| Crystal | Space group | Case | Method | Remark | Result | measured |
|---|---|---|---|---|---|---|
| CrRh5 | Cmmm | (010) surface, 22.4 Å film | PBEsol | - | surface formation energy 2.62 J/m2 | - |
| rhombohedral RhScSr3O6 | R-3c, no. 167 | - | r²SCAN | - | ε_inf 4.50; ionic permittivity 8.74; real part of the refractive index 2.12; Δn 0.243; electronic zero-frequency reflectivity R(0) 0.129; electronic polarizability volume 19.2 Å³ per formula unit | - |
| monoclinic ordered Zr0.5Ti0.5RhBi | Pm, no. 6 | - | r²SCAN | - | VB1–VB2 splitting 0.00 eV | - |
| La2AuGe | Fm-3m | - | r²SCAN | - | saturation magnetic polarisation Js 0.095 T; Fermi-level spin polarization 50 % | - |
| Ba3CaO4 | Amm2 | (010) surface | the study of adsorption in HSE06+D4 (starting from r2SCAN's structures) | - | fluorine adsorption energy E_ads at the HSE06-D4 level 0.021 eV | - |
| orthorhombic Co2Y3Si7 | Cmmm, no. 65 | - | r²SCAN | - | imaginary part of the dielectric constant due to interband transitions at 0.5 eV 48; imaginary part of the dielectric constant due to interband transitions at 0.75 eV 32; imaginary part of the dielectric constant due to interband transitions at 1 eV 21; imaginary part of the dielectric constant due to interband transitions at 1.25 eV 21; imaginary part of the dielectric constant due to interband transitions at 1.5 eV 20; imaginary part of the dielectric constant due to interband transitions at 2 eV 27 | - |
| rhombohedral LaLi2CsI6 | R-3, no. 148 | - | r2SCAN+rVV10 | - | asymmetry parameter η of the La EFG tensor 0.00; abs(CQ) for La 9.13 MHz; highest La NQR frequency 1.96 MHz; I-site Vzz 4.78 ×10²¹ V/m²; asymmetry parameter η of the I EFG tensor 0.20; abs(CQ) for I 79.5 MHz | - |
| hexagonal CdS | P63mc, no. 186 | - | r2SCAN+rVV10 | - | highest phonon frequency ω_max 301 cm^-1; ⟨ωph⟩ 175 cm^-1; ΘD from the first moment of the phonon DOS 336 K; maximum phonon gap 86 cm^-1; zero-point energy (ZPE) 32.6 meV atom⁻¹; mass-specific isochoric heat capacity at 298 K 0.320 kJ/(kg K) | CdS (hexagonal, P63mc): Debye temperature = 215 K |
| orthorhombic Bi8Pd4Ca3 | Pbam, no. 55 | - | r2SCAN+rVV10 | - | bandgap calculated with spin–orbit coupling (SOC) 0.00 eV | band gap = 0 eV (orthorhombic Bi8Pd4Ca3 type, metallic, no gap) |
| tetragonal Zn3IrNi12 | P4/mmm, no. 123 | - | r²SCAN | metallic, and in good metals electrons carry most of the heat | K/μ 2.30; longitudinal elastic wave velocity (vl) 5.65 km/s; shear-wave speed cs 2.96 km/s; mean sound speed 3.31 km/s; Debye characteristic temperature 442 K; minimum lattice thermal conductivity κ_min 1.3 W m-1 K-1 | - |
| monoclinic Ni3PtFe2Mn2 | C2/m, no. 12 | - | PET-OMat-S (machine-learned potential) | - | K0 109 GPa | - |
| AlInP2(100) [zincblende (110)]/CuBr(110) stack | - | - | r2SCAN+rVV10 | - | interface separation work (W_sep) 1.21 J/m2; smallest atom-to-atom distance between the two slabs 2.17 Å; interface dipole 0.23 eV | - |
| trigonal Pt12Y2Si7 | P-3, no. 147 | - | r²SCAN | - | imaginary part of the dielectric constant due to interband transitions at 0.5 eV 74; imaginary part of the dielectric constant due to interband transitions at 0.75 eV 54; imaginary part of the dielectric constant due to interband transitions at 1 eV 40; imaginary part of the dielectric constant due to interband transitions at 1.25 eV 34; imaginary part of the dielectric constant due to interband transitions at 1.5 eV 24; imaginary part of the dielectric constant due to interband transitions at 2 eV 17 | - |
| monoclinic CdCu2GeSe4 | Pc, no. 7 | electrons | r2SCAN with spin–orbit coupling | The undoped crystal's own electrons and holes change the coefficient by 10 μV/K or more up to 10¹⁸ per cm³ at 600 K and up to 10¹⁹ at 900 K, and the second set's often at heavier doping and lower temperature too. Those values hang on the gap, and on giving electrons and holes the same relaxation time. r2SCAN usually makes a gap too narrow. HSE06 gives these bands a gap of 0.85 eV | peak τ-scaled power factor σS²/τ at 300 K 1.3 ×10¹⁰ W/(m K² s); peak τ-scaled power factor σS²/τ at 600 K 7.7 ×10¹⁰ W/(m K² s); peak τ-scaled power factor σS²/τ at 900 K 18 ×10¹⁰ W/(m K² s) | - |
| tetragonal V4FeMn15N20 | P4/m, no. 83 | neutral N vacancy defect | r²SCAN | - | total magnetic moment difference (cell with one vacancy minus perfect cell) -0.07 μ_B | - |
| tetragonal Al2Rh3Nb | P4/mmm, no. 123 | - | r²SCAN | - | resistivity–mean free path product along the worst axis 15.4 ×10⁻¹⁶ Ω m² | - |